{"formula": "Co3O2(CO3)", "sg": "Amm2", "xc": "r²SCAN+rVV10", "largest atomic magnetic moment [μB]": 2.27, "spontaneous magnetization [T]": 0.00, "energy by which FM order is favored over the best competing order [meV per magnetic atom]": -111}
{"formula": "AuIn2/AlGaN2(0001) Schottky contact", "xc": "r²SCAN", "interfacial energy σ [J/m^2]": 1.61}
{"formula": "CaAu2Si2", "sg": "I4/mmm", "xc": "r²SCAN", "ρ(300 K) [μΩ-cm]": 13}
{"formula": "Sr2Bi2O2S3", "sg": "C2/m", "case": "vacant strontium site (VSr)", "xc": "r²SCAN with HSE06 band edges", "PL FWHM (300 K, electron capture, initial charge +4) [eV]": 0.40}
{"formula": "Zr3Ru4Al intermetallic", "sg": "R-3m", "xc": "r²SCAN", "CIELAB lightness L*": 76, "a* (CIELAB colour)": 0.00, "b* coordinate in CIELAB colour space": -1, "C*_ab": 1}
{"formula": "Ca2Ni3PdSb4", "sg": "P-4m2", "xc": "r²SCAN", "average Ca Bader charge [e]": 1.43, "average Ni Bader charge [e]": -0.38, "average Pd Bader charge [e]": -0.67, "average Sb Bader charge [e]": -0.26}
{"formula": "rubidium thallium manganese chloride RbTl3Mn2Cl9", "sg": "P-3m1", "xc": "r²SCAN+U+rVV10", "size of the Mn NMR quadrupolar coupling C_Q [MHz]": 10.5, "highest ν_NQR(Mn) [MHz]": 3.15}
{"formula": "LaZnGa4 intermetallic", "sg": "P6/mmm", "xc": "r²SCAN", "real relative permittivity (n² − k²) at 633 nm": -18, "imaginary dielectric function ε_2(633 nm)": 26}
{"formula": "Nb2SiTe4", "sg": "P-1", "xc": "r²SCAN+rVV10", "calculated band gap [eV]": 0.2, "measured": "Nb2SiTe4 (monoclinic layered, P21/c): band gap = 0.3 eV (single crystal, 77 K, ARPES)"}
{"formula": "ScHfFeRu intermetallic", "sg": "P4mm", "xc": "r²SCAN+SOC", "orbital moment μ_L of Fe for spins parallel to the c axis [μB]": 0.083, "iron orbital moment m_orb for S ∥ a [μB]": 0.059}
{"formula": "amorphous gallium tin indium oxide (Sn/(Ga+Sn+In) = 0.28, In/(Ga+Sn+In) = 0.27)", "xc": "r²SCAN with HSE06's shift", "remark": "a learned potential made the glass", "optical constant n at 633 nm": 2.011}
{"formula": "wurtzite GaN", "sg": "P63mc", "case": "Be on Ga's site next to interstitial F", "xc": "HSE", "remark": "Be_Ga–F_i can rearrange into a lower defect; shallow levels aren't counted", "lowest stable charge state q_min [e]": -2}
{"formula": "Y3Zn9Ga2 intermetallic", "sg": "Immm", "xc": "r²SCAN", "plasma energy [eV]": 4.12, "root-mean-square Fermi velocity [×10⁵ m/s]": 5.40, "ρ_0 × λ [×10⁻¹⁶ Ω m²]": 16.7, "minimum plasma frequency [eV]": 3.47, "maximum plasma frequency [eV]": 4.67, "ρλ product along the best axis [×10⁻¹⁶ Ω m²]": 13.5}
{"formula": "barium phosphide BaP8", "sg": "P-1", "case": "vacant barium site (VBa), in the growth that favours it most", "xc": "r²SCAN with HSE06 band edges", "remark": "further charges may be stable", "formation energy (charge -1, Fermi level at VBM) [eV]": 2.98, "formation energy (charge -2, Fermi level at VBM) [eV]": 3.29}
{"formula": "strontium calcium silicide Sr5Ca3Si4", "sg": "Pm", "case": "conduction electrons", "xc": "HSE06+SOC", "Seebeck coefficient at room temperature and a carrier concentration of 1e+18 cm⁻³ [uV/K]": -354, "Seebeck coefficient at room temperature and a carrier concentration of 1e+19 cm⁻³ [uV/K]": -169, "Seebeck coefficient at room temperature and a carrier concentration of 1e+20 cm⁻³ [uV/K]": -50, "Seebeck coefficient at room temperature and a carrier concentration of 1e+21 cm⁻³ [uV/K]": -34}
{"formula": "neodymium rhodium silicide Nd2RhSi3", "sg": "P6/mmm", "xc": "r²SCAN", "Δ_SC (no 4f moments) [meV]": 0.15, "relative width of the SC gap distribution (4f moments ignored) [%]": 70, "London penetration depth in the absence of 4f moments [nm]": 80, "superconducting coherence length without 4f magnetic moments [nm]": 360, "Sommerfeld constant γ including the electron-phonon factor (1 + λ) [mJ/(K² mol of formula units)]": 11, "sum of the spin-up and spin-down DOS at the Fermi energy [per eV per atom]": 0.51}
{"formula": "RbAgPtF6", "sg": "P312", "xc": "rev-vdW-DF2", "calculated band gap [eV]": 2.1}
{"formula": "MgGeAs2", "sg": "I-42d", "xc": "r²SCAN", "volume per atom [Å^3/atom]": 25}
{"formula": "Sr5CaTe6", "sg": "C2/m", "xc": "r²SCAN+SOC", "Seebeck coefficient at zero doping and 900 K with 1/τ(E) ∝ DOS(E) [uV/K]": -215}
{"formula": "aluminum titanium oxide Al2TiO5", "sg": "Cmc21", "xc": "r²SCAN", "average second-order on-site IFC of Al atoms [N/m]": 306, "average second-order on-site IFC of Ti atoms [N/m]": 446, "average second-order on-site IFC of O atoms [N/m]": 272}
{"formula": "Hf2NiGeSi", "sg": "C2/m", "xc": "r²SCAN", "shear modulus [GPa]": 82.9, "E [GPa]": 214, "Poisson ratio (ν)": 0.29, "D_calc [g/cm³]": 10.8, "bulk modulus [GPa]": 167, "universal anisotropy index A^U": 0.43}
{"formula": "(010)-oriented Dy2Co(SO4)2(TeO3)2 surface", "sg": "P-1", "case": "top layer O, then O and OTe, from the bulk band edges", "xc": "HSE", "remark": "4f levels left out", "surface IP [eV]": 7.5}
{"formula": "Sr2Cu15Zn2 intermetallic", "sg": "R-3m", "xc": "r²SCAN", "mean atoms-in-molecules (AIM) basin volume for Sr [Å^3]": 17.1, "mean atoms-in-molecules (AIM) basin volume for Cu [Å^3]": 14.1, "mean atoms-in-molecules (AIM) basin volume for Zn [Å^3]": 13.4}
{"formula": "cobalt platinum germanide CoPtGe2", "sg": "P21/m", "xc": "r²SCAN", "magnetic moment [μB per atom]": 0.0}
{"formula": "FeOSe", "sg": "P21/c", "xc": "r²SCAN", "average second-order on-site IFC of Fe atoms [N/m]": 95, "average second-order on-site IFC of O atoms [N/m]": 97, "average second-order on-site IFC of Se atoms [N/m]": 134}
{"formula": "amorphous lithium-phosphorus-sulfur (37.5 at.% Li, 12.5 at.% P and 50 at.% S)", "xc": "r²SCAN+rVV10", "remark": "a learned potential made the glass; its conductivities tend to be high", "Cahill-Pohl minimum thermal conductivity at room temperature [W m-1 K-1]": 0.68, "high-temperature minimum thermal conductivity (Cahill model) [W m-1 K-1]": 0.73, "longitudinal sound speed c_L [km/s]": 4.56, "v_T [km/s]": 2.46}
{"formula": "Hf4TiS6Se4", "sg": "P3m1", "xc": "PET-OMat-S+D3(BJ) (machine-learned potential)", "lowest optical phonon frequency at Γ (imaginary shown as negative) [cm⁻¹]": 15.80}
{"formula": "Pa2Sc6C7", "sg": "Fm-3m", "xc": "HSE", "calculated band gap [eV]": 0.0}
{"formula": "infinite-layer LaNiO2", "case": "-3% biaxial strain in the (100) plane", "xc": "SevenNet-0 (machine-learned potential)", "strain energy [meV atom⁻¹]": 19.48, "average of the two in-plane principal stresses (tension taken as positive) [GPa]": -8.091}
{"formula": "LaIrBiO6", "sg": "P312", "xc": "MACE-MPA-0 (machine-learned potential)", "lowest optical phonon frequency at Γ (imaginary shown as negative) [cm⁻¹]": 47.47}
{"formula": "gadolinium cobalt germanide GdCo2Ge2", "sg": "I4/mmm", "xc": "r²SCAN+DMFT at 600 K with a fixed double counting", "remark": "with mostly assumed scattering", "κ_e(600 K) from paramagnetic DMFT [W m-1 K-1]": 29.5}
{"formula": "BaSeS3", "sg": "Pnma", "xc": "r²SCAN+rVV10", "density of states effective mass for electrons [m0]": 0.75, "effective density of states at the conduction band edge at room temperature [cm⁻³]": 1.6e+19, "energy difference between the first and second conduction bands [eV]": 0.37, "m_h [m0]": 1.3, "m_h* (DOS) [m0]": 5.4, "VB effective density of states at room temperature [cm⁻³]": 3.1e+20}